Computed values

With DFT-r2SCAN, we obtain for NbV2B6 (niobium vanadium boride) (space group P6/mmm, No. 191) a unscreened plasma energy of free electrons of 6.03 eV, a least unscreened plasma energy over polarisations of 5.55 eV, a plasmonic quality −ε1/ε2 at 633 nm of 0.44, a sunlight absorbed by an opaque piece of 35 %, a daylight through a 10 nm film of 29 % and a width of hyperbolic range of 0.00 eV.

With DFT-HSE06, we obtain for Br2F4K2Tc (space group C2/m, No. 12) a calculated band gap of 3.71 eV.

Calculations on Rh3InAl2 (space group P4/mmm) with DFT-r2SCAN yield a colour CIELAB (L*) of 76, a colour CIELAB (a*) of 0.00, a colour CIELAB (b*) of 3 and a colour CIELAB (C*) of 3.

When SnSe2 (P-3m1) is measured, the volume is 25.64 Å³/atom (diffraction). With DFT-r2SCAN, we obtain for SnSe2 (tin selenide) (space group Pbca, No. 61) (remark: doubtful) a volume of 29.7 Å³/atom.

Calculations on intermetallic CoRh5Ga6 (space group Immm, No. 71) with DFT-r2SCAN yield a resistivity times mean free path along worst axis of 22.8 ×10⁻¹⁶ Ω m².

With EAM (force field), we obtain for intermetallic Fe2Co3Pt (space group P-3m1, No. 164) a volume of 11.4 Å³/atom.

Calculations on VCr5Ga2 (space group P-4m2) with DFT-r2SCAN yield a field gradient Vzz (V) of 2.58 ×10²¹ V/m², a field gradient's asymmetry (V) of 0.00, a quadrupole coupling size (V) of 3.24 MHz, a highest NQR line (V) of 0.695 MHz, a field gradient Vzz (Ga) of -0.32 ×10²¹ V/m² and a field gradient's asymmetry (Ga) of 0.85.

With DFT-PBEsol, we obtain for ordered Ba0.5Ca0.5Ge2Se5 (space group P1, No. 1) a lowest optical phonon at the zone centre (negative if imaginary) of 29.91 cm⁻¹.

Calculations on Ge3Mn2O8 (space group C2/m, No. 12) with r²SCAN+U yield a hole mass (along b) of 1.6 m_e and a hole mass (along a) of 2.5 m_e.

Calculations on La3SbSe2 (space group P-3m1, No. 164) with r²SCAN+rVV10 yield a permittivity at 633 nm (ε1) of 3.6 and a permittivity at 633 nm (ε2) of 5.3.

Calculations on Ca3OSi (space group Imma, No. 74) (-3.6% uniaxial deformation along [010]) with DFT-PBEsol yield an energy relative to the unstrained cell of 10.78 meV/atom and a uniaxial stress, positive in tension of -4.935 GPa.

Calculations on MgCu2O4 (space group I41/a) with DFT-r2SCAN yield a lowest optical phonon at the zone centre (negative if imaginary) of 127.7 cm⁻¹, a mean lattice thermal conductivity at 300 K of 6.098 W/(m K), a lattice thermal conductivity across the c axis at 300 K of 6.251 W/(m K), a lattice thermal conductivity along the c axis at 300 K of 5.790 W/(m K) and a mean lattice thermal conductivity at 300 K with a single isotope of each element of 6.152 W/(m K).

Calculations on AgGa2VO6 (silver gallium vanadium oxide) (space group C2/c, No. 15) with DFT-r2SCAN yield a field gradient Vzz (Ag) of -9.35 ×10²¹ V/m², a field gradient's asymmetry (Ag) of 0.73, a field gradient Vzz (Ga) of -4.52 ×10²¹ V/m², a field gradient's asymmetry (Ga) of 0.94, a quadrupole coupling size (Ga) of 18.7 MHz and a highest NQR line (Ga) of 10.6 MHz.

With full matrix elements in PBEsol, on HSE06's bands, we obtain for ordered Rb0.5Na0.5TaO3 (space group P4/mmm, No. 123) a hole mobility from full matrix elements of 5.3 cm²/(V s).

With r²SCAN+rVV10, we obtain for KCe2Se4 (space group Imma) a resistivity times mean free path along worst axis of 741 ×10⁻¹⁶ Ω m² and a spin polarisation of current of 100 %.

Calculations on intermetallic Ag3Au3Al2 (space group P-62m, No. 189) with DFT-r2SCAN yield a permittivity at 633 nm (ε1) of -12 and a permittivity at 633 nm (ε2) of 22.